Calculated properties

r2SCAN predicts that a (100) slab of ferroelectric orthorhombic hafnium(IV) oxide (O-terminated, with O and Hf beneath, from the bulk band edges) has a surface ionization energy of 7.99 eV.
r2SCAN gives MnGa<sub>3</sub> (P4<sub>2</sub>/mnm) a magnetic moment of 0.00 μB per atom.
r2SCAN gives dihafnium selenide (P6<sub>3</sub>/mmc) a superconducting temperature at other mu star (0.10) of 0.00 K and a superconducting temperature at other mu star (0.16) of 0.00 K.
r2SCAN gives In<sub>2</sub>Ga<sub>4</sub>AsP<sub>3</sub>Sb<sub>2</sub> (C2) a lattice constant a of 5.839 Å, a lattice constant b of 17.70 Å, a lattice constant c of 5.839 Å, a density of 5.062 g/cm³, a mean distance to the nearest neighbour of 2.477 Å and a β of the conventional cell of 90.43 °.
r²SCAN-L gives a titanium substitutional on hafnium (15-fold site) in Hf<sub>2</sub>Ni<sub>12</sub>P<sub>7</sub> (P-6) (substitution level 1/4) (remark: doubtful: it includes the strain energy of another functional's geometry) a substitution energy of 0.39 eV.
r2SCAN gives Sc2Ni2Be (C2/c) a plasma frequency of 3.35 eV, a rms Fermi velocity of 2.92 ×10⁵ m/s, a resistivity times mean free path of 14.5 ×10⁻¹⁶ Ω m², a lowest plasma frequency of 2.35 eV, a highest plasma frequency of 4.16 eV and a resistivity times mean free path along best axis of 10.4 ×10⁻¹⁶ Ω m².
r²SCAN+rVV10 predicts that TiSeF<sub>8</sub> (P-42<sub>1</sub>c) has a density of 3.16 g/cm³, an energy above competing phases of -3 meV/atom and a cohesive energy of 4.22 eV/atom.
r2SCAN gives MnCoAl<sub>5</sub> (P4/mmm) a resistivity times mean free path along worst axis of 16.1 ×10⁻¹⁶ Ω m² and a spin polarisation of current of 32 %.
r2SCAN predicts that strontium carbonate (P2<sub>1</sub>/m) has a mean on site force constant (Sr) of 111 N/m, a mean on site force constant (C) of 900 N/m and a mean on site force constant (O) of 382 N/m.
r²SCAN with HSE06 band edges predicts that O vacancy in Ba3Si2B6O16 (P-1) (site 2i at 0.37 0.95 0.2) (remark: further charges may be stable) has a zero phonon line (hole capture at charge +1) of 3.87 eV, a relaxation energy (hole capture at charge +1) of 2.44 eV, a mean phonon energy (hole capture at charge +1) of 96 meV, a lower bound on the Huang Rhys factor (hole capture at charge +1) of 25.4, a classical barrier to nonradiative capture (hole capture at charge +1) of 0.21 eV and an emission peak if radiative (hole capture at charge +1) of 1.43 eV.
r²SCAN+rVV10 gives Al2Se5 (C2/m) a formation energy of -0.68 eV per atom.
r2SCAN gives Ca<sub>3</sub>MnN<sub>4</sub> (Pmn2<sub>1</sub>) a volume of 15.4 Å³ per atom.
HSE06+BSE predicts that CaSe2O5 (C2/c) has a binding energy of the lowest direct exciton of 1.438 eV, an energy of the lowest bright exciton of 3.419 eV and a refractive index at 589 nm with excitons of 2.027.
HSE06 gives C6H6N6O3 (P21/m) a calculated least direct gap of 3.27 eV and a calculated band gap with spin-orbit coupling of 3.27 eV.
r²SCAN + spin-orbit coupling gives Fe2CoRh (P4/mmm) a spin magnetisation of 2.15 T.
r²SCAN+U gives GdCrIrO<sub>6</sub> (P-31c) a field gradient Vzz (Gd) of -5.28 ×10²¹ V/m², a field gradient's asymmetry (Gd) of 0.00, a quadrupole coupling size (Gd) of 162 MHz, a highest NQR line (Gd) of 81.0 MHz, a field gradient Vzz (Cr) of 0.47 ×10²¹ V/m² and a field gradient's asymmetry (Cr) of 0.00.
r2SCAN predicts that V<sub>4</sub>InC<sub>2</sub>As (P-6m2) has a density of states within about 0.2 eV of the Fermi level of 0.614 states/eV per atom, a shear modulus (Hill average) of 113.7 GPa, a Young's modulus (Hill average) of 281.9 GPa, an elastic constant C11 of 310.5 GPa, an elastic constant C12 of 84.28 GPa and an elastic constant C13 of 131.7 GPa.
r²SCAN+rVV10 gives Ca<sub>2</sub>BiCrO<sub>6</sub> (P2<sub>1</sub>/c) a density of 6.03 g/cm³, an energy above competing phases of 104 meV/atom and a cohesive energy of 5.16 eV/atom.
r2SCAN predicts that Rh4Pt5 (I4/mmm) (remark: metallic, and in good metals electrons carry most of the heat) has a bulk over shear modulus of 2.39, a longitudinal sound speed of 4.67 km/s, a transverse sound speed of 2.42 km/s, a mean sound speed of 2.71 km/s, a Debye temperature of 329 K and a minimum lattice thermal conductivity of 0.88 W/(m K).
HSE06 predicts that La<sub>2</sub>Br<sub>5</sub> (P2<sub>1</sub>/m) has a sizes of the largest moments within atomic spheres (La) of 0.18 μB.
r²SCAN+U gives MnTi2SbO8 (Cmmm) an electron density of states mass of 4.8 m_e, an effective density of conduction states at 300 K of 2.6e+20 per cm³, a distance to the next conduction band of its spin of 0.63 eV, a hole mass of 5.5 m_e, a hole density of states mass of 9.4 m_e and an effective density of valence states at 300 K of 7.2e+20 per cm³.
MS-B86bl gives elemental manganese (R-3m) a density of states within about 0.2 eV of the Fermi level of 1.293 states/eV per atom and a mean Fermi velocity of 2.946 10⁵ m/s.
B3LYP gives platinum diarsenide (Pa-3) a formation energy of -0.52 eV per atom. In the lab, it shows a formation enthalpy of -176 kJ/mol (at 298 K, from decomposition pressures by torsion effusion).
r²SCAN+rVV10 shifted to the HSE06 gap predicts that monoclinic Br2 I2 U1 (No. 15) has a calculated onset above band gap of 0.03 eV, an onset of direct absorption at 10 per μm of 3.06 eV, a direct absorption at 589 nm of 3.1 per μm and an efficiency of an ideal solar cell 0.5 μm thick by direct absorption of 21.8 %.
HSE06 gives SnP<sub>2</sub>Se<sub>3</sub>S<sub>3</sub> (R3) an electronic permittivity of 6.80, a refractive index of 2.61, a birefringence of 0.559, a reflectance below the gap of 0.199 and an electronic polarisability of 34.7 Å³ per formula unit.
r2SCAN predicts that YbRuGe (P4/nmm) has a volume of 19.8 Å³ per atom.
r²SCAN+rVV10 predicts that Au (111) [Fm-3m]/ZrGeO<sub>4</sub> (103) [I4<sub>1</sub>/a], lattice match 3 has a shortest distance across of 2.23 Å and an interface dipole of -1.26 eV.
HSE06+D3 predicts that CaZn<sub>2</sub>N<sub>2</sub> (P-3m1) has a formation energy of -0.53 eV per atom.
r2SCAN predicts that Sc2SiO5 (I41/amd) (at 300 K) has a frequency below which heat is carried in 100 nm grains (50%) of 142 cm-1 and a frequency below which heat is carried in 100 nm grains (90%) of 294 cm-1.
r²SCAN + spin-orbit coupling predicts that InAlVF6 (P312) has a magnetic anisotropy constant of 0.040 MJ/m³, a magnetic anisotropy energy of 0.035 meV per magnetic atom and a spin magnetisation of 0.25 T.
PBEsol predicts that TaTiW<sub>2</sub> (Fm-3m) has a formation energy of -0.02 eV per atom.
r2SCAN gives KNa<sub>2</sub>YSi<sub>6</sub>O<sub>15</sub> (Imma) a rms displacement at 298 K (K, a) of 0.120 Å, a rms displacement at 298 K (K, b) of 0.219 Å, a rms displacement at 298 K (K, c) of 0.149 Å, a rms displacement at 298 K (Na, a) of 0.123 Å, a rms displacement at 298 K (Na, b) of 0.112 Å and a rms displacement at 298 K (Na, c) of 0.113 Å.